{"formula": "non-crystalline Hf-Zr-Nb-Si-O (cation ratio Hf:Zr:Nb:Si = 51:23:18:8)", "xc": "r2SCAN meta-GGA", "remark": "a learned potential made the glass", "ε_s": 19.014}
{"formula": "Na8Hf(SO4)6", "sg": "P-3", "xc": "r2SCAN+rVV10", "volume [Å³/atom]": 13.8}
{"formula": "ZrNi2Si2", "sg": "I4/mmm", "case": "-1% biaxial strain in the (100) plane", "xc": "HSE12", "theoretical band-gap energy [eV]": 0.00}
{"formula": "NaNdO2", "sg": "I41/amd", "xc": "r2SCAN meta-GGA", "remark": "4f levels left out", "slope of E_g versus pressure [meV/GPa]": 96.7, "theoretical hydrostatic deformation potential of the gap (dE_g/dlnV) [eV]": -7.81, "theoretical hydrostatic deformation potential of the lowest direct gap (dE/d ln V) [eV]": -7.68, "K [GPa]": 80.7}
{"formula": "Tl2Ni(H2P2O7)2·2H2O", "sg": "P-1", "xc": "r2SCAN+U+rVV10", "stiffness coefficient c11 [GPa]": 81.7, "stiffness coefficient c12 [GPa]": 11.8, "stiffness coefficient c13 [GPa]": 13.1, "stiffness coefficient c22 [GPa]": 51.8, "stiffness coefficient c23 [GPa]": 13.6, "stiffness coefficient c33 [GPa]": 57.2}
{"formula": "NpCoGe2", "sg": "Cmcm", "xc": "r2SCAN meta-GGA", "NN Co–Ge separation [angstrom]": 2.27, "NN Np–Ge separation [angstrom]": 3.11}
{"formula": "Sr4Hf3SnO12", "sg": "P-1", "case": "at 600 K", "xc": "r2SCAN meta-GGA", "median free path of the heat carriers [nm]": 11, "median v_g of heat-carrying phonons [km/s]": 2.8, "median relaxation time of heat-carrying phonons [ps]": 3.6}
{"formula": "cadmium chromium sulfide thiospinel", "xc": "optB86b-vdW", "spin moment per Cr atom [μ_B]": 2.72, "measured": "ordered moment 3 μB (normal cubic spinel, single crystal, for Cr, 2 K, SQUID magnetometry)"}
{"formula": "TiV2RuN4", "sg": "P-3m1", "xc": "r2SCAN+SOC", "density of states within about 0.2 eV of the Fermi energy [states/eV per atom]": 0.427}
{"formula": "LaGaO2", "sg": "P21", "xc": "r2SCAN meta-GGA", "signed distance to the hull of all other phases (positive above) [meV atom⁻¹]": 64, "density of states at the Fermi level [per eV per atom]": 0.07}
{"formula": "amorphous Ga0.8Mg0.2O1.02N0.25 on 4H-SiC", "xc": "r2SCAN with hybrid band edges", "remark": "a learned potential made the glass", "VBO (barrier for holes from 4H-SiC into Ga0.8Mg0.2O1.02N0.25) [eV]": 1.911}
{"formula": "TlInS2(10-10)/Cu2WS4(001) interface", "xc": "r2SCAN+rVV10", "ideal work of separation [J m⁻²]": 0.200, "d_min (film–substrate) [angstrom]": 3.16, "interface dipole potential step ΔV [eV]": -0.208}